Na₂HgS₂ in I4/mmm / SevenNet-0 (machine-learned potential) (remark: doubtful: the cell is unstable against strain in DFT) / shear modulus (Hill average): 8.36 GPa / Young's modulus (Hill average): 22.13 GPa / elastic constant C11: 36.34 GPa / elastic constant C12: 15.36 GPa / elastic constant C13: 7.43 GPa / elastic constant C33: 56.91 GPa
wurtzite InN in P63mc, +1.5% biaxial strain in the (0001) plane / DFT (PBEsol) / shear modulus (Hill average): 54.38 GPa / Young's modulus (Hill average): 142.4 GPa / elastic constant C11: 204.8 GPa / elastic constant C12: 94.69 GPa / elastic constant C13: 81.67 GPa / elastic constant C33: 196.6 GPa [lab value: InN (P63mc): C11 225 GPa (film, grazing-incidence inelastic x-ray scattering), C13 108 GPa (film, grazing-incidence inelastic x-ray scattering), C33 265 GPa (film, grazing-incidence inelastic x-ray scattering); unstrained InN (wurtzite, P63mc): C12 104 GPa (300 K)]
BeZn2S2Se in P3m1 / PET-OMat-S (machine-learned potential) / shear modulus (Hill average): 34.75 GPa / Young's modulus (Hill average): 89.23 GPa / elastic constant C11: 116.5 GPa / elastic constant C12: 44.44 GPa / elastic constant C13: 37.76 GPa / elastic constant C33: 147.7 GPa
CdP₂O₆ (cadmium metaphosphate) in P3̄1m / DFT (PBEsol) / shear modulus (Hill average): 89.82 GPa / Young's modulus (Hill average): 231.0 GPa / elastic constant C11: 439.4 GPa / elastic constant C12: 151.6 GPa / elastic constant C13: 82.94 GPa